Computed values

Q: What does PBEsol give for rhombohedral As1 Br6 Li2 Na1 in #148?
A: The minimum optical phonon frequency ω$_{min}$ at the Γ point (imaginary modes negative) is 63.76 cm⁻¹, the average electronic part of the relative permittivity is 4.097, the isotropically averaged refractive index n(λ → ∞) is 2.024 and the n$_e$ − n$_o$ is -0.250.

Q: What does r2SCAN give for the (100) surface of IrPtNi2Al4 in I4mm (6.1 Å film)?
A: The ⟨d$_{NN}$⟩ is 2.507 Å, the height difference between the highest and lowest nuclei in the film is 4.342 Å and the shortest nearest-neighbor distance is 2.404 Å.

Task: estimate the r2SCAN result for the 4H-SiC(0001)–RhPb interface.
Answer: γ$_{int}$ 0.88 J m⁻²

Q: What does r2SCAN with HSE06 band edges give for Sn on Bi's site in kyawthuite (BiSbO4) in C2/c?
A: The no-phonon line energy for hole trapping by the defect in charge state -1 is 2.39 eV, the relaxation energy E$_{rel}$ (hole capture, initial charge -1) is 0.78 eV, the mean energy of the phonons coupled to hole capture by a centre of charge -1 is 51 meV, the lower limit on the Huang–Rhys factor for hole capture by a center of charge -1 is 15.4, the classical activation energy for non-radiative capture of a hole by the defect with charge -1 is 0.83 eV and the luminescence band maximum for radiative capture of a hole by the defect with charge -1 is 1.61 eV.

Task: estimate the r2SCAN+U result for monoclinic CaLaFeSnO$_6$ in Pc.
Answer: Sn 5s PDOS per atom integrated over occupied states 0.6, barycentre of the filled part of the Sn 5s band referenced to the valence band edge E$_v$ -6.65 eV, Sn 5p PDOS per atom integrated over occupied states 0.9, barycentre of the filled part of the Sn 5p band referenced to the valence band edge E$_v$ -3.92 eV, O 2p PDOS per atom integrated over occupied states 5.1 and barycentre of the filled part of the O 2p band referenced to the valence band edge E$_v$ -2.14 eV

Experimentally, BiB3O6 (C2) has a band gap of 4.55 eV (single crystal).
Q: What does r2SCANh give for alpha-BiB3O6 in C2?
A: The calculated E$_g$ is 5.23 eV.

Task: estimate the r2SCAN+U+rVV10 result for rhombohedral K$_3$Tl$_3$MnBr$_8$ in R$\bar{3}$m.
Answer: net magnetization 0.33 μB/atom

Q: What does r2SCAN+SOC give for BaSe3 in P-421m (remark: The undoped crystal's own electrons and holes change the coefficient by 10 μV/K or more up to 10¹⁸ per cm³ at 900 K, and the second set's often at heavier doping and lower temperature too. Those values hang on the gap, and on giving electrons and holes the same relaxation time. r2SCAN usually makes a gap too narrow. HSE06 gives these bands a gap of 1.85 eV)?
A: The Seebeck coefficient S of the undoped material at 900 K is -404 μV/K.

Task: estimate the r2SCAN+rVV10 result for orthorhombic Cs$_2$NaAlBi$_2$ in Ibam.
Answer: closest Al–Bi contact distance 2.84 Å, closest Na–Bi contact distance 3.23 Å and closest Cs–Bi contact distance 3.81 Å

Q: What does r2SCAN give for CeNiSn2 in Cmcm?
A: The Ce 5d PDOS per atom integrated over occupied states is 2.2, the occupied Ce 5d band centre relative to E$_F$ is -2.34 eV, the Ce 4f PDOS per atom integrated over occupied states is 1.2, the occupied Ce 4f band centre relative to E$_F$ is -0.48 eV, the Ni 3d PDOS per atom integrated over occupied states is 8.9 and the occupied Ni 3d band centre relative to E$_F$ is -1.99 eV.

Task: estimate the r2SCAN+U result for trigonal CoU$_2$O$_6$ in P321.
Answer: E$_f$ -3.00 eV per atom

Q: What does r2SCAN give for a (0001)-oriented surface of hexagonal AcAt$_3$ in P6$_3$/m (12.3 Å thick layer)?
A: The calculated E$_g$ is 2.79 eV.

Task: estimate the r2SCAN+U result for tetragonal Fe$_2$MoO$_6$ in I4$_1$md.
Answer: average volume per atom 10.8 Å^3/atom

Q: What does r2SCAN+rVV10 give for tetragonal Tl$_2$NbCl$_6$ in I4/mmm?
A: The modulus of the Nb atomic spin moment with SO coupling is 0.61 μB.

Q: What does r2SCAN with HSE06 band edges give for $\mathrm{H_{i}}$ in monoclinic Cu$_2$HgGeSe$_2$S$_2$ in C2?
A: The (1+/0) donor level above the valence band is 0.75 eV and the donor ionization energy (1+/0) is 0.01 eV.

Q: What does r2SCAN with HSE06 band edges give for $\mathrm{N_{O}}$ in tetragonal ordered PbZr$_{0.25}$Ti$_{0.75}$O$_3$ in I4mm (Wyckoff 8d, x = 0.25, y = 0, z = 0.82, optimal growth conditions for forming this defect)?
A: The formation energy with the Fermi level at midgap is 2.52 eV.

Q: What does r2SCAN give for AlPO4 in P21?
A: The highest thickness-shear piezoelectric coupling K² is 2.5 %, the maximum effective transverse piezoelectric stress constant of a clamped thin film is 0.17 C/m² and the maximum thin-film energy harvesting figure of merit is 0.85 GPa.

Q: What does LAK give for Zr4Mn3Rh in P4/mmm (remark: doubtful: it includes the strain energy of another functional's geometry)?
A: The E$_f$ is -0.18 eV per atom.

In experiments on K4I2O9 (phase not stated), the density is 3.7 g/cm³ (298 K).
Task: estimate the r2SCAN result for hexagonal K$_4$I$_2$O$_9$ in P6$_3$/mmc.
Answer: E above hull 0.0 meV per atom, E$_{coh}$ 3.20 eV per atom, density 3.58 g/cm^3 and spin-orbit-corrected formation energy per atom -1.087 eV per atom

Q: What does r2SCAN+rVV10 give for C16H13NO3S in P-1?
A: The C 2p PDOS per atom integrated over occupied states is 2.8, the barycentre of the filled part of the C 2p band referenced to the valence band edge E$_v$ is -4.57 eV, the H 1s PDOS per atom integrated over occupied states is 0.7, the barycentre of the filled part of the H 1s band referenced to the valence band edge E$_v$ is -5.40 eV, the O 2p PDOS per atom integrated over occupied states is 4.7 and the barycentre of the filled part of the O 2p band referenced to the valence band edge E$_v$ is -3.96 eV.

Task: estimate the r2SCAN result for Sc5In2Te2 in Cmce.
Answer: C11 120 GPa, C12 42.8 GPa, C13 45.1 GPa, C22 129 GPa, C23 34.9 GPa and C33 126 GPa

Task: estimate the CAM-B3LYP result for monoclinic CuWO$_3$F$_2$ in P2$_1$/m (P = 16 GPa) (remark: doubtful: the step to a band edge, which was taken from another method's bands, may not hold here).
Answer: calculated E$_g$ 7.36 eV

Q: What does r2SCAN give for tetragonal Zr$_2$NiGa$_8$ in P4/mmm?
A: The average net Bader charge per Zr atom is 1.33 e, the average net Bader charge per Ni atom is -0.56 e and the average net Bader charge per Ga atom is -0.26 e.

Q: What does r2SCAN with HSE06 band edges give for interstitial O in Zn4P6ON12 in I-43m?
A: The acceptor ionization energy (0/1-) is 2.82 eV, the (0/1-) acceptor level below the conduction band is 1.81 eV, the (1-/2-) double acceptor level above the valence band is 3.12 eV and the (1-/2-) double acceptor level below the conduction band is 1.52 eV.

Q: What does r2SCAN+rVV10 give for monoclinic Y$_6$BiSe$_5$ in C2/m?
A: The optical absorption per unit volume of a small spherical particle in water between 400 and 700 nm is 26 μm²/μm³ and the optical absorption per unit volume of a small spherical particle in water between 700 and 1350 nm is 14 μm²/μm³.

Task: estimate the r2SCAN result for orthorhombic PtCuSb in Cmce.
Answer: imaginary dielectric function ε$_2$ (interband only) at 3 eV 11 and imaginary dielectric function ε$_2$ (interband only) at 5 eV 7.3

Q: What does r2SCAN+rVV10 give for monoclinic C$_{18}$H$_{12}$Br$_2$O$_2$ in P2$_1$?
A: The mean Bader atomic volume of carbon is 9.8 Å³, the mean Bader atomic volume of hydrogen is 6.7 Å³, the mean Bader atomic volume of oxygen is 13.3 Å³ and the mean Bader atomic volume of bromine is 34.7 Å³.

Q: What does r2SCAN with HSE06 band edges give for Li vacancy in Li4Ca2MgSi2N6 in C2/m (remark: further charges may be stable)?
A: The N$_{unpaired}$ (q = 0) is 1 and the N$_{unpaired}$ (q = -1) is 0.00.

Task: estimate the HSE06 result for Ca2Fe2Cu in Immm (remark: not the ground state; doubtful: it relaxed to a cell whose proportions differ from the given one's by over 8%).
Answer: E$_f$ 0.22 eV per atom

Q: What does r2SCAN give for tetragonal ordered Hf$_3$In$_{0.8}$Al$_{0.2}$ in P4/mmm?
A: The Hf 5d PDOS per atom integrated over occupied states is 3.1, the occupied Hf 5d band centre relative to E$_F$ is -1.64 eV, the In 5s PDOS per atom integrated over occupied states is 1.0, the occupied In 5s band centre relative to E$_F$ is -6.60 eV, the In 5p PDOS per atom integrated over occupied states is 2.5 and the occupied In 5p band centre relative to E$_F$ is -2.78 eV.

Task: estimate the r2SCAN result for trigonal Sr$_3$Mg$_2$Cu$_2$As$_4$ in P$\bar{3}$m1.
Answer: single-axis rms displacement u$_{rms}$ (Sr, 0 K) 0.043 Å, single-axis rms displacement u$_{rms}$ (Mg, 0 K) 0.056 Å, single-axis rms displacement u$_{rms}$ (Cu, 0 K) 0.048 Å and single-axis rms displacement u$_{rms}$ (As, 0 K) 0.042 Å

Q: What does r2SCAN+U give for monoclinic BaCr$_2$O$_7$ in C2/c?
A: The rigidity modulus is 15 GPa and the elastic modulus (E) is 38 GPa.